The first ionization potential of the aluminum (Al) atom is 578 kJ/mol.

In the gas phase, silicon (Si) has a first ionization potential of 787 kJ/mol as a free atom.